## BaTiO3 (Pm-3m, Z = 1, diffraction)
Measured results
unit cell volume: 64.35 Å³, or 12.87 Å³ per atom

## C13H8Br2O (Ccc2, 96 atoms per cell, 103 K, diffraction)
Measured results
unit cell volume: 1155 Å³, or 12.03 Å³ per atom

## Ir2Sr (C15, Fd-3m, Z = 8)
Measured results
unit cell volume: 456.5 Å³, or 19.02 Å³ per atom

## CeAgSb2 (tetragonal ZrCuSi2 type, P4/nmm, Z = 2)
Measured results
unit cell volume: 203.7 Å³, or 25.46 Å³ per atom

## LaSn3 (Pm-3m, 4 atoms per cell, polycrystal, powder X-ray diffraction)
Measured results
unit cell volume: 109.1 Å³, or 27.26 Å³ per atom

## SiC (R3m, hexagonal axes, Z = 84, diffraction)
Measured results
unit cell volume: 1737 Å³, or 10.34 Å³ per atom

## C9H5F3MoO3 (P1, 21 atoms per cell, 123 K, diffraction)
Measured results
unit cell volume: 253.4 Å³, or 12.06 Å³ per atom